{"formula": "Al2Ge2O7 (C2/c, Z = 4, diffraction)", "source": "experimental", "volume of the conventional unit cell": "501.3 Å³, or 11.39 Å³ per atom"}
{"formula": "Pb2BO3Br (P321, Z = 1)", "source": "experimental", "volume of the conventional unit cell": "143.5 Å³, or 20.49 Å³ per atom"}
{"formula": "KAg(CN)2 (F5_10, P-31c, Z = 6)", "source": "experimental", "volume of the conventional unit cell": "831.5 Å³, or 23.10 Å³ per atom"}
{"formula": "PdMn3N (cubic antiperovskite, Pm-3m, 5 atoms per cell)", "source": "experimental", "volume of the conventional unit cell": "63 Å³, or 12.60 Å³ per atom"}